Simulation summary

## 2H-niobium(IV) sulfide (NbS2) (P6_3/mmc, No. 194)
PBEsol+DMFT results
electronic heat capacity coefficient γ: 8.010 mJ/(mol K²)
experiment: Sommerfeld coefficient = 18.39 mJ/(mol K²) (below 10 K, from the heat capacity, on a polycrystal)